| Formula | Symmetry | System | lab value | Method | Remark | Result |
|---|---|---|---|---|---|---|
| HgPtC<sub>2</sub>N<sub>2</sub> | No. 31 | - | - | r2SCAN, on the structure from r2SCAN+rVV10 | - | r2SCAN electronic dielectric constant ε<sub>∞</sub> 7.15 |
| Pt<sub>4</sub>ScSi | No. 123 | - | - | DFT-PBEsol | - | density 13.76 g/cm3; density of states at the Fermi level 0.28 per eV per atom |
| BeSi<sub>2</sub>CN<sub>2</sub> | No. 8 | - | - | hybrid DFT (HSE06) | - | calculated smallest direct gap 3.11 eV |
| WRb<sub>2</sub>Cl<sub>6</sub> | No. 225 | - | volume 27.42 Å³/atom (293 K, diffraction) | SevenNet-l3i5 (machine-learned potential) | - | V/N 30.2 Å³/atom |
| thallium metal | No. 194 | - | - | DFT (r2SCAN) | - | mean density of states in a window of roughly ±0.2 eV centred on E<sub>F</sub> 0.408 states/eV per atom; average Fermi velocity 11.70 10⁵ m/s |
| Pt2SeS3 | P63mc | - | - | r2SCAN+rVV10 | - | calculated smallest direct gap 1.07 eV |
| palladium | No. 225 | +2.25% biaxial strain in the (001) plane | unstrained Pd (Fm-3m): plasma energy 5.46 eV (Drude fit by eye to infrared optical constants), plasma energy 6.5 eV (crystalline, Drude fit) | DFT-PBEsol | - | mean density of states in a window of roughly ±0.2 eV centred on E<sub>F</sub> 2.080 states/eV per atom; average Fermi velocity 3.036 10⁵ m/s; direction-averaged Drude plasma frequency 7.500 eV; in-plane Drude plasma frequency 7.515 eV; intraband plasma energy for polarisation parallel to the c axis 7.470 eV; orientationally averaged ρλ figure of merit 4.079 10⁻¹⁶ Ω m² |
| ZnNaAs | No. 129 | - | - | HSEsol | - | calculated smallest direct gap 1.18 eV; density 4.54 g/cm3; E<sub>hull</sub> (compound itself excluded from the hull) -108 meV per atom |
| Re<sub>3</sub>As<sub>7</sub> | No. 229 | - | - | DFT (r2SCAN) | - | density 10.58 g/cm3; E<sub>hull</sub> (compound itself excluded from the hull) 29 meV per atom; atomization energy per atom 4.35 eV per atom; density of states at the Fermi level 0.59 per eV per atom |
| Hf<sub>2</sub>LaTlS<sub>6</sub> | No. 11 | - | - | r2SCAN+rVV10 | - | V/N 23.1 Å³/atom |
| L12 PdCu3 | Pm-3m | - | PdCu3 (Fm-3m): Debye temperature 323 K (calorimetric, disordered) | PET-OMAD-S (machine-learned potential) | - | polycrystalline Poisson's ratio ν (Hill average) 0.348; polycrystalline longitudinal sound velocity 4.866 km s⁻¹; transverse acoustic velocity v<sub>T</sub> in polycrystalline form 2.348 km s⁻¹; θ<sub>D</sub> from elastic constants 341.2 K |
| SbOBr | Pbcm | - | - | r2SCAN+rVV10 | - | density 5.11 g/cm3; E<sub>hull</sub> (compound itself excluded from the hull) 92 meV per atom; atomization energy per atom 3.42 eV per atom |
| Hg<sub>4</sub>Pd | No. 229 | - | - | r2SCAN+rVV10 | - | net magnetic moment μ 0.00 Bohr magnetons per atom |
| Sn<sub>2</sub>CuNi | No. 194 | pair: Cu Ni | - | PET-OMATPES scaled to r2SCAN, in a cluster expansion on structures that the potential relaxed and DFT didn't | or higher | temperature at which the structure becomes fully disordered in a machine-learning potential's cluster expansion, rescaled to DFT 4000 K |
| ThSiF<sub>8</sub> | No. 38 | - | - | r2SCAN+rVV10 | - | density 4.80 g/cm3; atomization energy per atom 5.69 eV per atom |
| AlWHfC | No. 187 | - | - | PET-OMAD-S (machine-learned potential) | - | lowest optical phonon frequency at Γ (imaginary shown as negative) 57.84 1/cm |
| PdNa<sub>2</sub>Te<sub>2</sub> | No. 71 | - | - | r2SCAN+rVV10 | - | calculated band gap E<sub>g</sub> 0.00 eV |
| W<sub>2</sub>Mn<sub>3</sub>Sr<sub>3</sub>O<sub>12</sub> | No. 1 | - | - | r2SCAN+U | - | density 6.53 g/cm3; E<sub>hull</sub> (compound itself excluded from the hull) 37 meV per atom |
| barium metavanadate | No. 227 | - | - | DFT (r2SCAN) | - | calculated smallest direct gap 1.91 eV |
| AuAg | No. 156 | 4 + 4 superlattice | - | TPSS | doubtful | mean density of states in a window of roughly ±0.4 eV centred on E<sub>F</sub> 0.274 states/eV per atom |
| NiSr<sub>2</sub>H<sub>4</sub> | No. 12 | - | - | DD-r2SCANH with spin-orbit coupling | - | DD-r²SCANH E<sub>g</sub>(min. direct) − E<sub>g</sub>(fundamental) 0.08 eV |
| tausonite (STO) | - | at 4.5 GPa | SrTiO3 (Pm-3m) at ambient pressure: electronic permittivity 6.1 (from refractive index squared), refractive index 2.409 (single crystal, at 589 nm, Verneuil boule); SrTiO3 (phase not stated) at ambient pressure: size of the birefringence 0.0024 (single crystal, fully 18O-substituted, approximate low-temperature maximum, under 1.40 kV/cm along [110], rotating analyzer) | DFT-PBEsol | - | orientationally averaged electronic relative permittivity ε<sub>r</sub>,∞ 6.318; zero-frequency electronic refractive index (directional average) 2.514; birefringence (n<sub>e</sub> − n<sub>o</sub>) 0.000 |
| rutile GeO2 | P42/mnm | +4.5% biaxial strain in the (100) plane | unstrained GeO2 (argutite (tetragonal), P42/mnm): a = 4.395, c = 2.852 Å; unstrained GeO2 (tetragonal, P42/mnm): density 6.3 g/cm³ | DFT-PBEsol | - | lattice constant c 3.016 Å; density 5.892 g/cm3; mean NN distance 1.926 Å; minimum first-shell distance around O 1.926 Å; longest O bond length in the first coordination shell 1.934 Å; (100) out-of-plane strain -4.652 % |
| Bi<sub>2</sub>BaSb | No. 131 | - | - | DFT (r2SCAN) | - | V/N 36.5 Å³/atom |